Simulation summary

At the r2SCAN meta-GGA level, orthorhombic Nb1 O6 Tl1 W1 (Imma) shows an E_form of -2.35 eV atom⁻¹.

At the MACE-MPA-0+D3(BJ) (machine-learned potential) level, a 2D sheet of orthorhombic zirconium nitride bromide (ZrNBr) (Pmmn) (N = 2 layers) shows a cleavage energy of 0.22 J/m².

According to r2SCAN+rVV10, rhombohedral Hg1 O2 Sr1 (R-3m) has a m*_DOS,e of 0.67 m0, an electron effective mass in the lightest direction of 0.36 m0, an electron effective mass in the heaviest direction of 0.95 m0, an energy separation to the next conduction band at the CBM of 3.86 eV, a hole density-of-states effective mass of 3.37 m0 and a hole effective mass in the lightest direction of 0.90 m0.

In experiments on unstrained C2 Pd1 Rb2 (P-3m1), the smallest direct gap is 2.77 eV (powder, diffuse reflectance). At the revPBE level, trigonal C2 Pd1 Rb2 (P-3m1) (fixed K₂PdC₂ cell) shows a computed lowest direct bandgap of 1.762 eV.

According to r2SCAN meta-GGA, monoclinic Ca2 Co2 Si1 (C2/c) (spin-unpolarized) has a volume per atom of 18.0 Å3/atom.

According to DFT (PBE), the (0001) face of hexagonal caesium platinide (Cs₂Pt) (P6₃/mmc) (different surface termination) (remark: may be polar) has a surface energy per unit area of 0.24 J/m².

At the PBEsol+DMFT at 600 K level, trigonal Co2 Nb1 O6 (P-31m) (double counting: following, kelvin: 600) shows a magnetic-ion character at the poorer band edge in DMFT, set to 0 if gapless or if a wide band determines the gap of 0.0 %.

At the DFT-LDA level, monoclinic ordered Sn₀.₅Ge₀.₅Se₂ (P2₁/c) (+1.6% strain along the [010] axis, no transverse cell relaxation) shows a computed band gap E_g of 0.00 eV.

In the lab, unstrained Cu2PbO2 (C2/c) shows a band gap of 1.7 eV (powder, optical measurement). At the PW91 level, Cu2PbO2 (C2/c) (+1.12% shear strain between [001] and [010]) shows a computed lowest direct bandgap of 0.755 eV.

In experiments on unstrained AlAs (F-43m), the electron mass is 0.71 m_e (density-of-states, X minimum). At the DFT (PBE) level, aluminium arsenide (AlAs) (uniaxial strain ε = -3% along [111]) shows an electron effective mass m* of 0.32 m0.

At the r2SCAN+rVV10 level, tetragonal As4 Cd2 Si1 Sn1 (I-4) shows a net magnetization of 0.00 μB/atom.

At the r2SCAN+rVV10 level, monoclinic Er1 P2 Se6 Tl1 (P2₁) (remark: without LO-TO splitting) shows an ω_max(Γ) of 506 cm-1.

At the DFT-LDA level, a 2D sheet of trigonal ordered In₀.₅Ga₀.₅Se (P3m1) (N = 3 layers) shows a cleavage energy of 0.16 J/m².

At the r2SCAN+rVV10 level, K2PtCl6-type thallium hexachlorozirconate shows a maximum eigenvalue of the hole effective-mass tensor of 1.60 m0, a splitting between the top two valence bands at the VBM of 0.00 eV, a smallest splitting between the lowest and next conduction bands near the conduction band minimum of 0.00 eV, a minimum VB1–VB2 splitting over states near the VBM of 0.00 eV, an average effective mass of the heavier carrier of 2.18 m0 and a ratio of the larger to the smaller of the average electron and hole effective masses of 1.36.

At the r2SCAN+rVV10 level, trigonal Cu1 Na1 Te2 Zn1 (P3m1) shows a density of 5.54 g/cm3 and an E_coh of 2.91 eV atom⁻¹.

According to r2SCAN+rVV10, orthorhombic Ag1 Cs1 O1 (Cmcm) has a net magnetization of 0.00 μB/atom.

According to a learned potential, quasi-harmonic to first order, on a structure that the potential relaxed and DFT didn't, trigonal Al6 P8 Si1 Y1 (P3m1) has a mean linear thermal expansivity at 300 K calculated with a machine-learned force field (MLFF) of 4.7 ppm/K, a mean linear thermal expansion coefficient from 300 to 1000 K predicted by a machine-learning potential of 5.7 ppm/K, an average Grüneisen parameter at 300 K from a machine-learning potential of 0.74, a constant-volume temperature derivative of pressure at 300 K from a machine-learned force field of 1.25 MPa/K, a linear thermal expansion coefficient along the a axis at 300 K from a machine-learning potential of 5.4 ppm/K and an α_b (300 K, MLIP) of 5.4 ppm/K.

According to DFT (PBEsol), orthorhombic Ge2 Ta1 Ti1 (Amm2) has a computed band gap E_g of 0.00 eV.

Experimentally, Fe3O4 (magnetite, Fd-3m) has a density of 5.2 g/cm³ (synthetic). At the r2SCAN+U level, Fe3O4 (Imma) shows a density of 5.11 g/cm3.

Measurements on unstrained La1 Zn1 (Pm-3m) find a volume of 26.37 Å³/atom (diffraction). According to DFT (PBEsol), cubic La1 Zn1 (Pm-3m) ((110) plane strained biaxially by -1.5%) has a volume per atom of 24.6 Å3/atom.

According to r2SCAN meta-GGA, monoclinic Be1 Ga2 O4 (P2₁/m) has a density of 4.49 g/cm3, a signed distance to the hull of all other phases (positive above) of 55 meV per atom and an E_coh of 5.26 eV atom⁻¹.

According to DFT (PBE), trigonal Al3 Co1 Cu1 (P3m1) has a volume per atom of 14.2 Å3/atom.

At the rSCAN level, tetragonal Al1 B2 N2 P1 (I-4m2) shows an electron effective mass m* of 0.36 m0.

At the r2SCAN meta-GGA level, orthorhombic Au2 Cs1 O2 Rb1 (Immm) shows an E_form of -0.94 eV atom⁻¹.

According to PW91, tetragonal C1 N3 Zr4 (P4/mmm) has an E_form of -1.80 eV atom⁻¹.

According to MS2, L12 scandium trialuminide (Pm-3m) has a density of states N(E) averaged over approximately E_F ± 0.4 eV of 0.311 states/eV per atom.

At the HSE06 hybrid DFT level, Cs2SrSnTe4 (I-42m) shows a computed band gap E_g of 1.99 eV.

According to r2SCAN meta-GGA, cubic La1 P12 Re4 (Im-3) has a net magnetization of 0.27 μB/atom.

According to DFT (PBEsol), tetragonal Al2 Ru3 Ti1 (P4/mmm) has a lowest zone-center optical phonon frequency (negative if imaginary) of 121.1 cm-1, a ρ_ph(300 K) in the ab plane of 10.52 micro-ohm cm, a ρ_ph(300 K) along c of 13.28 micro-ohm cm, a total EPC strength λ of 0.389 and a mean free path l_e of conduction electrons at 300 K of 8.069 nm.

At the r2SCAN meta-GGA level, orthorhombic vanadium(IV) oxide (VO₂) (Imma) shows a largest atomic magnetic moment of 0.86 Bohr magnetons, a saturation magnetization of 0.35 T, an abs(P(E_F)) of 100 % and a FM stabilisation energy against the most favourable competing order of 43 meV per magnetic atom.

According to self-consistent phonons (a learned potential corrected by r2SCAN+rVV10, on DFT's structure as the potential relaxed it when warm), hexagonal tripotassium antimonide (K₃Sb) (P6₃/mmc) (temperature: 600) has a lowest temperature of dynamical stability from SCPH with an r2SCAN-corrected MLIP of 0.0 K and a SCPH anharmonicity σ at T = 600 K excluding zero-point fluctuations (interatomic potential corrected to the r2SCAN level) of 0.43.

According to r2SCAN+rVV10, rhombohedral Br6 Hf1 In1 Na1 (R3) has a computed minimum direct band gap of 2.86 eV.